Computed values

[GGA-PBEsol] Sr₂Sc₂O₅(010) surface [C2/m], 8.2 Å thick: surface ionization energy = 4.3 eV
[r2SCAN+U] hematite (Fe₂O₃): incompressibility = 215 GPa; vs measured: bulk modulus = 225 GPa (corundum type (alpha), single crystal, single-crystal XRD compression)
[HSE] ZrVSe₄ [P2₁], neutral Zr_V, supercell size: 24 atoms: density of states N(E) averaged over approximately EF ± 0.4 eV = 0.174 states/eV per atom, spin polarization near EF = 51.03 %, cell spin magnetic moment = 3.21 μ_B, largest on-site spin moment = 1.718 μ_B
[N12] tetragonal SrTiO3 [I4/mcm], +3.6% shear strain between [110] and [001]: frequency of the lowest Γ-point optical mode (negative values denote imaginary frequencies) = -120.7 cm^-1
[r²SCAN] Na₂SiO₃ [Cmc2₁]: maximum electro-optic figure of merit n³r = 1.44 pm/V, maximum n³r/ε with ε along the applied field = 0.23 pm/V
[r²SCAN] HfZr5N5 [C2/m], interstitial Co (remark: with one N atom pushed out of its site): excess volume of the cell with one added Co atom over the pristine cell = 10.8 Å³
[r2SCAN with HSE06 band edges] tetragonal ZrO₂, Cl_O (remark: further charges may be stable): zero-phonon line energy E_ZPL for capture of a hole by the defect with charge 0 = 5.18 eV, reorganization energy for hole capture by the q = 0 defect = 0.99 eV, mean phonon energy of the q → q + 1 hole-capture transition with q = 0 = 61 meV, S (Huang–Rhys, lower bound) for h⁺ capture at q = 0 = 16.4, classical activation energy for non-radiative capture of a hole by the defect with charge 0 = 4.41 eV, luminescence band maximum for radiative capture of a hole by the defect with charge 0 = 4.19 eV
[rSCAN] GaAl2P2As [I-4m2], +3% uniaxial strain along [110]: energy difference ΔE with respect to the unstrained lattice = 5.604 meV atom⁻¹, σ (uniaxial, tension positive) = 2.936 GPa
[r²SCAN] Ca4SeS5 [Cm]: volume = 23 A^3/atom
[r2SCAN+U shifted to the HSE06 gap] MgMnV₄O₁₂ [C2]: direct-transition absorption onset at α = 1 × 10⁴ cm⁻¹ = 3.04 eV, calculated E_onset − Eg = 0.11 eV, direct-transition absorption onset at α = 10 × 10⁴ cm⁻¹ = 3.16 eV, direct optical absorption coefficient α at λ = 589 nm = 0.00 per μm, theoretical maximum power conversion efficiency of a 0.5 μm thick solar cell from direct absorption = 4.1 %
[r2SCAN+rVV10] C12H9BrN4O [P-1]: distance to the convex hull = 319 meV atom⁻¹, cohesive energy Ec = 5.08 eV/atom, crystallographic density Dx = 1.83 g/cc
[r2SCAN+rVV10] CdIn₄P₄S [R3m], T/K = 300: lattice thermal conductivity along the a axis within a single 100 nm grain = 9.8 W/mK, intragrain lattice thermal conductivity along b for a grain size of 100 nm = 9.8 W/mK, single-grain lattice thermal conductivity κl (c axis, 100 nm grain) = 4.4 W/mK
[r2SCAN+U] K₄MnF₆ [R3̄c]: distance to the convex hull = 8 meV atom⁻¹, crystallographic density Dx = 2.89 g/cc
[r²SCAN] MgPbSn₂Te₄ [P2/m], +4.5% (001) biaxial strain, out-of-plane dimension fixed: frequency of the lowest Γ-point optical mode (negative values denote imaginary frequencies) = -69.87 cm^-1
[r²SCAN] Al₂Te₂IBr [Cm]: explicit (electron-phonon) part of the temperature derivative of the energy gap at 300 K = -0.56 meV/K, electron-phonon zero-point renormalization of the band gap (fixed lattice) = -100 meV, phonon-induced band gap shift at 300 K (fixed lattice, including zero-point motion) = -230 meV
[r2SCAN+SOC] LiLa2VO6 [P-1], electrons (remark: The electrons are so heavy that they may hop rather than move in bands, which the calculation assumes): Seebeck coefficient at 300 K and a carrier concentration of 1e+18 cm⁻³ = -780 uV/K, Seebeck coefficient at 300 K and a carrier concentration of 1e+19 cm⁻³ = -582 uV/K, Seebeck coefficient at 300 K and a carrier concentration of 1e+20 cm⁻³ = -384 uV/K, Seebeck coefficient at 300 K and a carrier concentration of 1e+21 cm⁻³ = -185 uV/K
[r²SCAN] LiEuPS₄ [I4₁/acd]: second-order elastic constant C11 = 50.7 GPa, second-order elastic constant C12 = 16.8 GPa, second-order elastic constant C13 = 18.2 GPa, second-order elastic constant C33 = 50.5 GPa, second-order elastic constant C44 = 15.2 GPa, second-order elastic constant C66 = 14.6 GPa
[Boltzmann equation in PET-MAD, on a structure that the potential relaxed and DFT didn't] KAl₂GeAs [P3m1], temperature: 300: isotropic average of the lattice thermal conductivity κl at 300 K from MLP-based BTE calculations = 4.87 W/mK, lattice contribution to the thermal conductivity at 300 K, maximum over all directions (Boltzmann transport, machine-learnt potential) = 6.46 W/mK, min. principal κL (300 K, BTE, MLIP) = 1.69 W/mK, κL,max/κL,min at 300 K (MLIP, BTE) = 3.82, average isotopically pure lattice thermal conductivity at 300 K (BTE, machine-learning potential) = 4.94 W/mK, mean frequency-normalised phonon linewidth at 300 K from MLIP-based Boltzmann transport = 1.43 %
[r2SCAN+rVV10] RbBiCuBr₆ [P1]: effective mass of holes at an angle of 9° to [011] = 5.8 m_e, effective mass of holes at an angle of 16° to [101] = 12 m_e, effective mass of holes at an angle of 10° to [111̄] = 34 m_e
[PET-OMat-S (machine-learned potential)] Sr₆AgPt [P3̄]: Hill shear modulus = 9.89 GPa, modulus of elasticity (Hill average) = 24.92 GPa, highest Γ-point phonon frequency of the simulation cell = 139.8 cm^-1, relative energy vs. R3̄ ordering = 9.339 meV atom⁻¹, Poisson's ratio νH in the Hill approximation = 0.260, polycrystalline longitudinal sound velocity = 2.828 km s⁻¹
[r²SCAN] Cs2AgP2O7 [Cc]: silver electric field gradient (Vzz) = 2.54 ×10²¹ V/m², electric field gradient asymmetry η at the silver nucleus = 0.57
[r2SCAN+SOC] CrPt₂Cu [Pmmm]: local orbital moment on Cr for spin quantisation along the c axis = 0.093 μ_B
[r2SCAN+rVV10 with HSE06 band edges] chalcopyrite MgSnAs₂, O_As: (+/0) CTL above the VBM = 0.26 eV, (+/0) CTL below the CBM = 1.04 eV, (0/-) CTL above the VBM = 0.78 eV, (0/-) CTL below the CBM = 0.52 eV
[r2SCAN+rVV10] cubic NaCl(100)/half-Heusler ThNiSn(110) junction: interfacial work of separation = 0.516 J m⁻², d_min (film–substrate) = 2.99 angstrom, interface dipole = -0.761 eV
[r2SCAN+rVV10] Tl₂TcBr₄Cl₂ [C2/m]: average electron effective mass = 1.60 m_e
[r²SCAN] YP₅O₁₄ [C2/c]: Fröhlich coupling constant α for electrons = 2.35, binding energy of the electron polaron = 179 meV, effective mass of the electron polaron = 0.88 m_e, Fröhlich electron-phonon coupling parameter for holes = 7.74, average ħω_LO = 74 meV
[r²SCAN] Zr₂PdZn₆ [P3̄m1]: Drude plasma energy ħΩ_p = 3.37 eV, root-mean-square Fermi velocity = 3.66 ×10⁵ m/s, ρ·λ = 17.7 ×10⁻¹⁶ Ω m², minimum unscreened plasma frequency = 3.06 eV, largest principal value of ωp = 3.93 eV, electrical resistivity times electron mean free path (ρ·λ) for transport along the best axis = 14.0 ×10⁻¹⁶ Ω m²
[r2SCAN+rVV10 with HSE06 band edges] Bi₆WO₁₂ [R3̄], N_O, Wyck. 18f, x/a = 0.04, y/b = 0.17, z/c = 0.88: photoluminescence linewidth at 300 K for recombination of a conduction-band electron with the defect in charge state 0 = 0.60 eV
[r²SCAN] Y₅ScCu₄(110) surface [P4/mmm], 4.8 Å thick: E_surf = 1.1 J m⁻²
[r²SCAN] Fe₃Ni [P4/mmm]: Drude plasma energy ħΩ_p = 6.67 eV, root-mean-square Fermi velocity = 5.63 ×10⁵ m/s, ρ·λ = 7.79 ×10⁻¹⁶ Ω m², minimum unscreened plasma frequency = 6.09 eV, largest principal value of ωp = 6.94 eV, electrical resistivity times electron mean free path (ρ·λ) for transport along the best axis = 6.51 ×10⁻¹⁶ Ω m²
[r2SCAN+rVV10] C₁₃H₁₂O₂ [P1̄]: rigidity modulus = 6.2 GPa, Young's modulus = 16.1 GPa, Poisson's ratio σ = 0.29, crystallographic density Dx = 1.38 g/cc, bulk modulus of elasticity = 12.6 GPa, universal elastic anisotropy (AU) = 1.6
[vdW-DF3-opt1] antifluorite Ca₂Si: frequency of the lowest Γ-point optical mode (negative values denote imaginary frequencies) = 192.9 cm^-1